Computed values

With HSE06, we obtain for a (102)-oriented surface of tetragonal ZnBeSi₂N₄ (I4̄) (top layer N, then ZnBeSi₂N₃, from the bulk band edges) a surface electron affinity χ of 2.48 eV. Calculations on a (010)-oriented surface of orthorhombic LiAuS (Fddd) (top layer S, then a half-occupied layer of Li and 2 Au, from the bulk band edges) with HSE06 yield a surface electron affinity χ of 3.81 eV. Calculations on the (001) surface of SnI2 (C2/m) (ending in I over Sn, from the bulk band edges) with r²SCAN+rVV10 yield a surface electron affinity χ of 3.81 eV. With HSE06, we obtain for a (001)-oriented surface of monoclinic AgPO₃ (P2₁/c) (top layer Ag, then O, from the bulk band edges) a surface electron affinity χ of 4.09 eV. With vdW-DF3-opt2, we obtain for a 2D slab of Te₂As₂Se an electron affinity χ of 4.42 eV. Calculations on a (213̄1)-oriented surface of rhombohedral Y₃ZrO₆ (R3̄) (top layer O, then 2 O, from the bulk band edges) with HSE06 yield a surface electron affinity χ of 2.39 eV. With r2SCAN, we obtain for a (100)-oriented surface of orthorhombic ScFe₂Si₂ (Pbcm) (top layer Si, then Fe, from the bulk band edges) a surface electron affinity χ of 4.91 eV. With HSE06, we obtain for a (0001)-oriented surface of hexagonal Sr₂Zn₂Sb₂O (P6₃/mmc) (top layer SrO, then Zn, from the bulk band edges) a surface electron affinity χ of 1.03 eV. With r²SCAN+U, we obtain for a (101)-oriented surface of monoclinic SrV(PO₄)₂ (C2/m) (top layer 2 O, then 2 O and P, from the bulk band edges) a surface electron affinity χ of 5.64 eV. With r²SCAN+rVV10, we obtain for a (101̄4)-oriented surface of rhombohedral GeSbTe₃ (R3̄) (top layer Te, then Ge, from the bulk band edges) a surface electron affinity χ of 4.67 eV. With HSE06, we obtain for the (100) surface of AgNi2GaF8 (Cmmm) (10.0 Å film) a surface electron affinity χ of 4.30 eV. With HSE06, we obtain for a (0001)-oriented surface of layered hexagonal MgMoN₂ (top layer a half-occupied layer of Mg, then N, from the bulk band edges) a surface electron affinity χ of 1.46 eV. Calculations on a (112̄0)-oriented surface of trigonal SrCu₂Se₂ (P3̄m1) (8.2 Å slab) with TASK yield a surface electron affinity χ of 1.38 eV. With r2SCAN, we obtain for the (100) surface of type-I clathrate Si (Pm-3n) (ending in 6 Si over 2 Si, from the bulk band edges) a surface electron affinity χ of 4.19 eV. Experimentally, Si (Fd-3m) has a surface electron affinity of 3.83 eV ((100) face, angle-resolved UPS). With r²SCAN+rVV10, we obtain for a (110)-oriented surface of orthorhombic MgHg₂Te₃ (Cmc2₁) (top layer MgHgTe₂, then MgHgTe₂, from the bulk band edges) a surface electron affinity χ of 4.62 eV. Calculations on the (11-1) surface of SrP2 (P21/c) (ending in P over P, Sr and P, from the bulk band edges) with r2SCAN yield a surface electron affinity χ of 2.76 eV.